DFT results

La2O2Te (#139) by HSE06+D3 -> lattice constant a 4.066 Å, lattice constant c 12.846 Å; vs observed: a = 4.119, c = 13.085 Å (powder X-ray diffraction)
HfO2 with a crystalline Ru3Zr overlayer, with 2 O/nm² at the interface by r²SCAN with HSE06 band edges (remark: a learned potential made the glass; doubtful) -> hole barrier 3.76 eV
Sr5LaAg6 (#71) by r²SCAN -> volume 29.2 Å³ per atom
Ba3Mg4Au4 (Immm) by r²SCAN -> shear modulus 17.5 GPa, Young's modulus 46.0 GPa, Poisson ratio 0.32, density 7.20 g/cm³, hydrostatic bulk modulus 41.4 GPa, universal anisotropy index 0.97
SrCa2Sn3Te6 (C2/m) by r²SCAN+rVV10 -> electron effective mass 0.31 electron masses
Cu5Si (#189), uniaxially strained by -3% along [11-20] by r²SCAN -> lattice constant a 4.440 Å, lattice constant c 4.141 Å, density 8.350 g/cm³, mean distance to the nearest neighbour 2.470 Å, shortest distance from Cu to its first shell of neighbours 2.452 Å, longest distance from Cu to its first shell of neighbours 2.623 Å; vs observed: unstrained Cu5Si (γ, β-Mn type, P4132): density 7.94 g/cm³
ZnWO4(111) [P2/c]/GdTaO4(11-1) [P2/c] by r²SCAN+rVV10 with HSE06 band edges (remark: 4f levels left out) -> valence offset (film less substrate) -0.292 eV, conduction offset (film less substrate) -1.55 eV
SrAu2Sb2 (P4/nmm) by r²SCAN+rVV10 -> mean Bader charge (Sr) 1.48 e, mean Bader charge (Au) -0.79 e, mean Bader charge (Sb) 0.05 e
Cs2Pd3Bi2 (C2/m) by r²SCAN+rVV10 -> formation energy -0.35 eV per atom
Rb4AuBr3 (#65) by GAM -> lowest optical phonon at the zone centre (negative if imaginary) 26.28 cm⁻¹, mean electronic relative permittivity 2.728, long-wavelength refractive index (mean over directions) 1.652
Ag2Al6AsP3S4 (P2/m) by r²SCAN -> density 3.27 g/cm³, energy above competing phases 36 meV/atom, cohesive energy 4.05 eV/atom
(110)-oriented cubic perovskite SrCrO3 surface, half a plane of O termination above SrCrO by r²SCAN -> moment within spheres of topmost atoms (Cr) 1.27 μB